C₁₆H₂₈Cl₂N₄PdS₂ [P-1] was studied in r2SCAN+rVV10, where its DOS effective mass m_d* of the conduction band equals 4.7 m_e, its effective density of states in the conduction band at room temperature equals 2.6e+20 per cm³, its gap to the next-higher conduction band equals 1.20 eV, its effective mass of a hole (m*_h) equals 11 m_e, its density of states effective mass of holes equals 8.8 m_e and its effective density of states for holes at room temperature equals 6.5e+20 per cm³.
Within r2SCAN, LiBiS2 [R-3m] (+0.75% biaxial strain in the (0001) plane) is found to have a volume of 21.6 Å³ per atom.
Within r2SCAN with HSE06 band edges, a H interstitial in niocalite (Ca₇NbSi₄O₁₇F) is found to have a trap level E_t − E_v (-1/+1) of 4.00 eV and a trap depth E_c − E_t (-1/+1) of 1.58 eV.
Within the study of a defect (r2SCAN, against HSE06's band edges), Fe on Al's site in YAl7N8 [Cm] is found to have an E_f(defect) at E_F = (E_V + E_C)/2 for the most favorable chemical potentials of 1.05 eV.
Within r2SCAN+rVV10, C₅H₃N₂S₂ [P2₁] is found to have a C44 of 15.3 GPa, a C55 of 1.7 GPa, a C66 of 2.8 GPa, a C15 of -1.5 GPa, a C25 of -0.1 GPa and a C35 of 3.0 GPa.
PbCd₃TeSSe₂ [Cm] was studied in PBEsol, where its frequency of the lowest Γ-point optical mode (negative values denote imaginary frequencies) equals 39.23 cm^-1, its mean clamped-ion dielectric constant equals 8.636 and its static refractive index n(0) averaged over directions equals 2.939.
GeSb₂Te₄ (GST-124) [R3m] (temperature: 300 K) was studied in r2SCAN+rVV10, where its a-axis lattice thermal conductivity equals 1.8 W/(m·K), its phonon thermal conductivity along b equals 1.8 W/(m·K) and its c-axis lattice thermal conductivity equals 0.41 W/(m·K). Experimentally, GeSb2Te4 (alloy, R-3m) has a thermal conductivity of 1.4 W/(m K) (in the basal plane, 300 K, less the electrons' part, total conductivity less Wiedemann-Franz electronic part) and a thermal conductivity of 0.4 W/(m K) (along c, 300 K, less the electrons' part, total conductivity less Wiedemann-Franz electronic part).
Within HSE06, an O vacancy paired with a Si vacancy in Si₂N₂O (disilicon dinitride oxide) [Cmc2₁] is found to have a trap level E_t − E_v (-1/0) of 2.32 eV, a trap depth E_c − E_t (-1/0) of 4.29 eV, a trap level E_t − E_v (-2/-1) of 3.12 eV and a trap depth E_c − E_t (-2/-1) of 3.48 eV.
full-Heusler Co₂FeSi was studied in HSE06, where its computed bandgap equals 0.00 eV.
Li₂Ba₂PtO₆ [R-3m] was studied in HSE06, where its computed E_g^dir equals 0.91 eV.
La₄CoIn [C2/m] was studied in r2SCAN, where its main component V_zz of the EFG tensor at Co equals -10.7 ×10²¹ V/m², its EFG asymmetry parameter η at the Co site equals 0.14, its Co quadrupolar coupling magnitude equals 108 MHz, its highest zero-field quadrupole resonance frequency of the Co nuclei equals 23.1 MHz, its main component V_zz of the EFG tensor at In equals 0.99 ×10²¹ V/m² and its EFG asymmetry parameter η at the In site equals 0.47.
CaZnMn(AsO₄)₂(OH)·H₂O [P1] was studied in r2SCAN+U, where its average Bader volume per Ca atom equals 12.2 Å³, its average Bader volume per Zn atom equals 8.7 Å³, its average Bader volume per Mn atom equals 7.9 Å³, its average Bader volume per H atom equals 1.2 Å³, its average Bader volume per As atom equals 7.6 Å³ and its average Bader volume per O atom equals 14.0 Å³.
Within r2SCAN+SOC, electrons in Ba2BiTaO6 [C2/m] is found to have a maximum power factor divided by relaxation time at room temperature of 10 ×10¹⁰ W/(m K² s), a maximum power factor divided by relaxation time at 600 K of 31 ×10¹⁰ W/(m K² s) and a maximum power factor divided by relaxation time at 900 K of 51 ×10¹⁰ W/(m K² s).
Ca3Zr2SnN6 [C2/m] was studied in r2SCAN, where its energy above hull (E_hull) equals 48 meV atom⁻¹, its cohesive energy equals 5.47 eV/atom, its density equals 5.28 g cm⁻³ and its formation energy per atom including spin-orbit coupling equals -1.330 eV/atom.
A random mixed crystal of NiSb₁.₅Ta₀.₅O₆ [P4₂/mnm] was studied in r2SCAN+U, where its average magnitude of the local Ni spin moment (atomic spheres) equals 1.71 μB.
Ga₃S₄ [Fd-3m] was studied in r2SCAN, where its B_0 equals 80 GPa.